Simulation summary

When CsSmGeS<sub>4</sub> [P2<sub>1</sub>2<sub>1</sub>2<sub>1</sub>, orthorhombic] is calculated with r2SCAN+rVV10, the electron mass (along b) is 0.55 m_e and the electron mass (along a) is 2.3 m_e.
When Mo<sub>3</sub>Mn<sub>2</sub>GaN [Fd-3m, cubic] is calculated with revTPSS, the calculated band gap is 0.00 eV.
When a dilute Ru solute in FeB-type TiSi [Pnma] is calculated with r2SCAN (remark: it replaces Ti), the heat of solution at saturation is 1.36 eV and the change of volume is -3.3 Å³ per solute atom.
We ran r2SCAN on HfFe4Au [F-43m] and found that its net magnetic moment is 1.53 μB/atom.
We ran r2SCAN on La<sub>2</sub>Zn<sub>5</sub>Si<sub>3</sub> [P4mm, tetragonal] and found that its electrons per atom (filled shells, Si 3p) is 3.5 and its band centre from the Fermi level (filled shells, Si 3p) is -3.64 eV.
We ran HSE06 with spin–orbit coupling on holes in AgAuGa2Te4 [I-4] and found that its highest power factor over relaxation time (300 K) is 4.1 ×10¹⁰ W/(m K² s), its highest power factor over relaxation time (600 K) is 15 ×10¹⁰ W/(m K² s) and its highest power factor over relaxation time (900 K) is 30 ×10¹⁰ W/(m K² s).
We ran rSCAN on BaAu<sub>2</sub>Ga<sub>2</sub> [I4/mmm, tetragonal] (+2.25% [001] uniaxial strain) and found that its density of states within about 0.2 eV of the Fermi level is 0.530 states/eV per atom.
When TiFe<sub>4</sub>Ga<sub>8</sub> [I4/mmm, tetragonal] is calculated with r2SCAN, the volume is 14.1 Å³/atom.
We ran PBEsol on Pb<sub>2</sub>SnS<sub>2</sub>Te [P-3m1, trigonal] and found that its lowest optical phonon at the zone centre (negative if imaginary) is 17.57 cm⁻¹.
When Gd on Zn's site in ZnBe2Se3 [Cc] is calculated with r2SCAN with HSE06 band edges (remark: 4f levels left out), the transition level above valence band (+1/0) is 2.81 eV and the transition level below conduction band (+1/0) is 0.73 eV.
When C14H10N2O4PtS4 [P-1] is calculated with r2SCAN+rVV10, the bulk over shear modulus is 2.33, the longitudinal sound speed is 3.88 km/s, the transverse sound speed is 2.03 km/s, the mean sound speed is 2.27 km/s, the Debye temperature is 301 K and the minimum lattice thermal conductivity is 0.88 W/(m K).
We ran HSE06 on CaLa<sub>2</sub>O<sub>4</sub> [Fd-3m, cubic] and found that its calculated smallest direct gap is 5.379 eV.
We ran r2SCAN on ordered BaCuAs<sub>0.5</sub>P<sub>0.5</sub> [P-6m2, hexagonal] and found that its shear modulus is 37.7 GPa, its Young's modulus is 93.5 GPa, its Poisson ratio is 0.24, its density is 5.80 g/cm³, its hydrostatic bulk modulus is 60.2 GPa and its universal anisotropy index is 0.07.
When the Mössbauer hyperfine parameters of 121Sb in Zr<sub>2</sub>PdSb<sub>3</sub> [P-4m2, tetragonal] is calculated with r2SCAN, the mean isomer shift against InSb is 0.61 mm/s.
When Nb3Se2 [I4/mmm] is calculated with PBEsol+DMFT at 600 K with a fixed double counting, the magnetic ions' share of the states at the poorer edge of the gap by DMFT, taken as 0 if there is no gap or a wide band sets it is 0.00 %.
When CuGa<sub>5</sub>S<sub>8</sub> [P-42m, tetragonal] is calculated with r2SCAN, the largest Pockels coefficient is 2.53 pm/V, the largest n3r is 38.8 pm/V and the largest n3r over the permittivity along the field is 4.04 pm/V.
We ran r2SCAN on ordered Ga<sub>0.5</sub>Al<sub>0.5</sub>As<sub>0.5</sub>P<sub>0.5</sub> [R3m, rhombohedral] and found that its strongest Raman line is 247 cm-1, its strongest Raman line percent of area is 37, its strongest Raman line efficiency is 550 ×10⁻⁹ per cm per sr, its total Raman efficiency is 1500 ×10⁻⁹ per cm per sr and its mean electronic permittivity is 8.96.
When holes in ordered Cd<sub>0.25</sub>Zn<sub>0.75</sub>Te [P-43m, cubic] is calculated with HSE06 with spin–orbit coupling, the Seebeck coefficient at 300 K (doping 1e+18 per cm³) is 462 μV/K, the Seebeck coefficient at 300 K (doping 1e+19 per cm³) is 267 μV/K, the Seebeck coefficient at 300 K (doping 1e+20 per cm³) is 103 μV/K and the Seebeck coefficient at 300 K (doping 1e+21 per cm³) is 29 μV/K.
When Mg<sub>3</sub>HfNi<sub>8</sub> [R3m, rhombohedral] is calculated with r2SCAN, the formation energy is -0.27 eV/atom.
When Ba<sub>2</sub>PdPuO<sub>6</sub> [Fm-3m, cubic] is calculated with r2SCAN, the volume is 14.8 Å³/atom.
When AgSbSiO<sub>5</sub> [Pnna, orthorhombic] is calculated with r2SCAN, the calculated least direct gap slope with log volume is -4.41 eV and the hydrostatic bulk modulus is 97.1 GPa.
When Nb<sub>3</sub>RuIr<sub>2</sub> [Cmmm, orthorhombic] is calculated with r2SCAN, the nearest neighbours (Nb–Ir) is 2.78 Å and the nearest neighbours (Nb–Ru) is 2.78 Å.
When ScHfTaO<sub>6</sub> [P4<sub>2</sub>nm, tetragonal] is calculated with r2SCAN (remark: signs depend on the cell's orientation), the electrons' part of the Pockels coefficient (r51) is -0.12 pm/V, the electrons' part of the Pockels coefficient (r13) is -0.13 pm/V and the electrons' part of the Pockels coefficient (r33) is 0.10 pm/V.
When Th<sub>2</sub>Cu<sub>4</sub>GaSi<sub>3</sub> [P-4m2, tetragonal] is calculated with r2SCAN, the absorption of a small sphere in water (400 to 700 nm) is 13 μm²/μm³ and the absorption of a small sphere in water (700 to 1350 nm) is 5.6 μm²/μm³.
We ran r2SCAN with spin–orbit coupling on conduction-band electrons in Hf<sub>2</sub>CuGe<sub>4</sub> [Cmcm, orthorhombic] (remark: The undoped crystal's own electrons and holes change the coefficient by 10 μV/K or more up to 10²⁰ per cm³ at 300 K, up to 10²¹ at 600 K and up to 10²¹ at 900 K, and the second set's often at heavier doping and lower temperature too. Those values, of which some even have their sign reversed, hang on the overlap, and on giving electrons and holes the same relaxation time) and found that its Seebeck coefficient at 300 K (doping 1e+20 per cm³) is 6 μV/K and its Seebeck coefficient at 300 K (doping 1e+21 per cm³) is 7 μV/K.
When InTaO<sub>4</sub> [Cmcm, orthorhombic] is calculated with r2SCAN, the bulk modulus is 76 GPa. Measurements on InTaO4 (wolframite, P2/c) find a bulk modulus of 179 GPa.
We ran PET-OMat-S (machine-learned potential) on ferroelectric LiNbO<sub>3</sub> (P = 12 GPa) and found that its mean lattice thermal conductivity at 300 K is 7.207 W/(m K), its lattice thermal conductivity across the c axis at 300 K is 6.619 W/(m K), its lattice thermal conductivity along the c axis at 300 K is 8.383 W/(m K) and its mean lattice thermal conductivity at 300 K with a single isotope of each element is 7.223 W/(m K). Measurements on LiNbO3 (R3c) at ambient pressure find a thermal conductivity of 4.434 W/(m K) (295 K), a thermal conductivity of 4.5 W/(m K) (single crystal, in the basal plane, 300 K) and a thermal conductivity of 4.4 W/(m K) (single crystal, along c, 300 K).
When VPd6Ga [P4/mmm] is calculated with r2SCAN, the quadrupole coupling size (Ga) is 2.18 MHz and the highest NQR line (Ga) is 1.09 MHz.
When KBa<sub>2</sub>Al<sub>2</sub>F<sub>11</sub> [I4/mmm, tetragonal] is calculated with r2SCAN, the volume is 15.5 Å³/atom.
We ran r2SCAN+U+rVV10 on Mg<sub>5</sub>MnI<sub>12</sub> [C2/m, monoclinic] and found that its nearest neighbours (Mg–I) is 2.92 Å and its nearest neighbours (Mn–I) is 2.92 Å.
When YHfB<sub>4</sub> [P6/mmm, hexagonal] is calculated with r2SCAN, the formation energy is -0.86 eV/atom.
We ran r2SCAN+rVV10 on amorphous AlSiYO<sub>x</sub> (Al:Si:Y = 74:18:8) (remark: a learned potential made the glass) and found that its harmonic heat capacity (500 K) is 0.926 J/(g K) and its harmonic heat capacity (600 K) is 0.977 J/(g K).